DFT results

Ba₂Au₂HfS₅ (barium gold hafnium sulfide) (C2/m, monoclinic) by hybrid DFT (HSE06) => theoretical energy gap 0.58 eV
Bi2Cu5B4O14 (P-1) by DFT (r2SCAN) => theoretical energy gap 1.48 eV
LiY7Ni7TiF40 (P1) by r2SCAN+U => theoretical energy gap 3.03 eV
TlCrO₄Br (C2/m, monoclinic) by hybrid DFT (HSE06) => theoretical energy gap 2.51 eV
Cu₂MnTi₂O₈ (copper manganese titanium oxide) (C2, monoclinic) by r2SCAN+U => theoretical energy gap 1.62 eV
MgMn₂Se₄ (magnesium manganese selenide) (Fd3̄m, cubic) by DFT (r2SCAN) => theoretical energy gap 0.00 eV
MnPt₅Sb (manganese platinum antimonide) (P4/mmm, tetragonal), lattice parameters set to MnCu₅Sb values by PBEsol+DMFT => theoretical energy gap 0.00 eV
Ce₃Y₂PuS₆ (cerium yttrium plutonium sulfide) (C2/m, monoclinic) by hybrid DFT (HSE06) => theoretical energy gap 0.00 eV
C16H16Cl2GaNO3 (P-1) by hybrid DFT (HSE06) => theoretical energy gap 2.49 eV
Sr₂NH (P3̄m1, trigonal), lattice parameters set to Ba₂NH values by DD-r2SCANH => theoretical energy gap 2.95 eV
BaSi₄O₉ (C2, monoclinic), lattice parameters set to PbSi₄O₉ values by GW (G0W0@PBEsol) => theoretical energy gap 7.02 eV
SeₓFe₁₋ₓO₂ (x = 0.875) (P4₂/mbc, tetragonal), randomly mixed alloy by hybrid DFT (HSE06) (remark: The cell didn't keep the structure that is given, since its atoms moved up to 1.5 Å from their sites and it was strained by 6%, so its values are those of a distorted form) => theoretical energy gap 1.64 eV
Cd2HgS2Se (P1) by DFT (r2SCAN) => theoretical energy gap 1.00 eV
Pt₄PdAu intermetallic (P2/m, monoclinic) by hybrid DFT (HSE06) => theoretical energy gap 0.00 eV
ordered Zr₀.₅Ti₁.₅C (P3̄m1, trigonal) by DFT (r2SCAN) => theoretical energy gap 0.00 eV
Cs₂LiScCl₆ (cesium lithium scandium chloride) (Fm3̄m, cubic) by DD-RSH-CAM => theoretical energy gap 7.57 eV
herderite (CaBe(PO₄)F) by hybrid DFT (HSE06) => theoretical energy gap 8.14 eV
Ir2MnAl (P4/mmm) by DFT (r2SCAN) => theoretical energy gap 0.00 eV
MgZnGeSe₂S₂ (C2, monoclinic) by hybrid DFT (HSE06) => theoretical energy gap 2.77 eV
WTe₂ (tungsten telluride) (P6̄m2, hexagonal) by hybrid DFT (HSE06) => theoretical energy gap 1.43 eV [measured: WTe2 (Pmn21): band gap = 0.07 eV (nanostructure, 1 layer, micro-focus laser ARPES at 30-40 K)]
Mg₃SSe₂ (Immm, orthorhombic) by revM06 => theoretical energy gap 4.60 eV
Ba₂YbIrO₆ (barium ytterbium iridium oxide) (Fm3̄m, cubic) by hybrid DFT (HSE06) => theoretical energy gap 0.81 eV
W₂Pt₄Ni₃ intermetallic (C2/m, monoclinic), ε_[100] = +2.4%, uniaxial by rMS-RPBEl => theoretical energy gap 0.00 eV
Y₂GeCl₂ (R3̄m, rhombohedral), 2D sheet, 2-layer by HSE12s => theoretical energy gap 0.48 eV